DFT results

Ca2GeSe4 [Ama2, #40]
functional: r²SCAN+rVV10
gap slope with pressure: -41.0 meV/GPa
calculated gap slope with log volume: 1.48 eV
calculated least direct gap slope with log volume: 1.48 eV
hydrostatic bulk modulus: 36.2 GPa

U3Si [I4/mcm], +2.4% biaxial strain in the (100) plane
functional: GAM
density of states within about 0.2 eV of the Fermi level: 2.659 states/eV per atom

BaCa8Sr4 [C2/m, #12]
functional: r²SCAN
elastic constant (C44): 11.2 GPa
elastic constant (C55): 6.1 GPa
elastic constant (C66): 12.1 GPa
elastic constant (C15): 5.0 GPa
elastic constant (C25): -0.4 GPa
elastic constant (C35): -4.2 GPa

C12H6KN4O2S [P2_1/m, #11]
functional: r²SCAN+rVV10 shifted to the HSE06 gap
direct absorption at 589 nm: 0.00 per μm

Sr3MgGe2O8 [C2/c]
functional: r²SCAN
elastic constant (C44): 50.0 GPa
elastic constant (C55): 44.6 GPa
elastic constant (C66): 61.9 GPa
elastic constant (C15): 3.3 GPa
elastic constant (C25): 11.2 GPa
elastic constant (C35): 3.6 GPa

AuCNb2 [R3m, #160]
functional: r²SCAN
resistivity from phonons at 300 K (in the basal plane): 36.31 μΩ cm
resistivity from phonons at 300 K (along c): 45.35 μΩ cm
electron-phonon coupling constant λ: 0.844
electrons' mean free path at 300 K: 2.738 nm

Ni5GaAl2 [I4/mmm]
functional: r²SCAN
resistivity times mean free path along worst axis: 11.7 ×10⁻¹⁶ Ω m²

Al2ScTi2 [P4/mbm, #127]
functional: r²SCAN
resistivity times mean free path along worst axis: 34.6 ×10⁻¹⁶ Ω m²

Be19Rh40Si21 [P4/mmm, #123]
functional: r²SCAN
density: 8.73 g/cm³
energy above competing phases: 25 meV/atom
cohesive energy: 5.68 eV/atom
states at Fermi level: 0.24 per eV per atom

Au3Zn4 [R-3m, #166]
functional: r²SCAN
resistivity times mean free path along worst axis: 15.6 ×10⁻¹⁶ Ω m²

Fe2O8P2Zn [C2/c, #15]
functional: r²SCAN+U
energy above hull: 37 meV/atom
density: 4.17 g/cm³

AlB2N3 [Imm2, #44], -1.5% uniaxial strain along [010]
functional: optPBE-vdW
volume: 7 Å³ per atom

CuGaSTe [Cc, #9], point defect Mg_Cu
functional: r²SCAN with HSE06 band edges
remark: further charges may be stable
transition level above valence band (+1/-1): 1.59 eV
transition level below conduction band (+1/-1): 0.03 eV

Co2F7KTl2 [C2, #5]
functional: r²SCAN+U shifted to the HSE06 gap
refractive index at 589 nm (at 48° from c): 1.77
refractive index at 589 nm (along b): 1.79
refractive index at 589 nm (at 41° from a): 1.80

barium telluride (100)/scandium niobate (010)
functional: r²SCAN+rVV10
work of separation: 1.03 J/m²
shortest distance across: 2.81 Å
interface dipole: -0.354 eV

CsInO4RbY [P2/m, #10]
functional: PBEsol
formation energy: -2.1 eV per atom

GSO (gadolinium oxyorthosilicate)
functional: r²SCAN
elastic constant (C46): 5.9 GPa

C10H14O4Pt [P-1, #2]
functional: r²SCAN+D3(BJ)
lattice constant a: 5.737 Å
lattice constant b: 6.822 Å
lattice constant c: 7.904 Å
density: 2.471 g/cm³
mean distance to the nearest neighbour: 1.172 Å
shortest distance from Pt to its first shell of neighbours: 1.986 Å
experimental value: a = 5.724, b = 7.075, c = 7.942 Å (single crystal, 200 K, single-crystal X-ray diffraction, on the paper's own axes)

cubic zinc(II) sulfide, temperature: 300
functional: Boltzmann equation in r²SCAN
mean lattice thermal conductivity at 300 K by the Boltzmann equation in r2SCAN: 35.99 W/(m K)
lattice thermal conductivity in r2SCAN at 300 K in the worst direction: 36.0 W/(m K)
ratio of the best direction's lattice thermal conductivity to the worst's at 300 K by the Boltzmann equation in r2SCAN: 1.00
mean width of the phonons, as a share of their frequency, at 300 K by the Boltzmann equation in r2SCAN: 1.79 %
share of the lattice thermal conductivity that is tunnelling between modes at 300 K by the Boltzmann equation in r2SCAN: 1.08 %
experimental value: thermal conductivity 26.5 W/(m K) (zincblende, 273 K)

ordered W0.5Mo0.5Co3 [P-6m2, #187]
functional: r²SCAN
log moment slope with log volume: 2.63
hydrostatic bulk modulus: 239 GPa

(170) CaIrSn2 surface [Cmcm, #63]
functional: r²SCAN+rVV10
work function: 3.5 eV

CrNbP [P-62m, #189]
functional: r²SCAN
electrons per atom (filled shells, Nb 4d): 4.4
band centre from the Fermi level (filled shells, Nb 4d): -3.10 eV
electrons per atom (filled shells, Cr 3d): 5.2
band centre from the Fermi level (filled shells, Cr 3d): -2.12 eV
electrons per atom (filled shells, P 3p): 3.6
band centre from the Fermi level (filled shells, P 3p): -5.26 eV

Sr3TaVO8 [R3m]
functional: r²SCAN+D3(BJ)-ATM
volume: 15 Å³ per atom

Fe3Pt3Sb2As [P-6], on the lattice of Fe3Ni3Sb2As
functional: r²SCAN-L
density of states within about 0.2 eV of the Fermi level: 0.496 states/eV per atom
spin polarisation near the Fermi level: -18.33 %
largest spin moment on one atom: 2.470 μB

Ca2O6SrW [R3, #146]
functional: r²SCAN
remark: signs depend on the cell's orientation
Pockels coefficient (r33): -5.37 pm/V
Pockels coefficient (r13): -2.25 pm/V
Pockels coefficient (r51): -1.37 pm/V
Pockels coefficient (r22): 1.25 pm/V
Pockels coefficient (r11): 0.21 pm/V
Pockels coefficient (r41): 0.04 pm/V

Ca2TlN [Cmcm]
functional: r²SCAN
interband ε2 (3 eV): 11
interband ε2 (5 eV): 4.2

FeMgO2 [P2_1/c, #14]
functional: r²SCAN+U
density: 4.75 g/cm³
energy above competing phases: 8 meV/atom

ClPSe2Sr4 [I4/mmm, #139]
functional: r²SCAN+rVV10
energy above hull: 4 meV/atom
cohesive energy: 4.44 eV/atom
density: 4.00 g/cm³

Al4Ba6O15Sc2 [P2/c, #13], self-localized hole
functional: r²SCAN
trapping energy: 0.86 eV
level above valence band: 2.38 eV
distortion energy: 1.52 eV

Al3Co2Fe3 [R3m, #160]
functional: r²SCAN
shear modulus: 84.4 GPa
Young's modulus: 216 GPa
Poisson ratio: 0.28
density: 6.58 g/cm³
hydrostatic bulk modulus: 164 GPa
universal anisotropy index: 2.8

Tl3CeBi2S6 [C2/m]
functional: r²SCAN+rVV10
electron mass (at 6° from [10−1]): 0.17 m_e
electron mass (along b): 0.39 m_e
electron mass (at 11° from [101]): 0.42 m_e

CuMnSSe [R3m, #160]
functional: r²SCAN
quadrupole coupling size (Mn): 12.4 MHz
highest NQR line (Mn): 3.71 MHz
field gradient Vzz (Se): -6.61 ×10²¹ V/m²
field gradient's asymmetry (Se): 0.11
field gradient Vzz (S): 2.35 ×10²¹ V/m²
field gradient's asymmetry (S): 0.34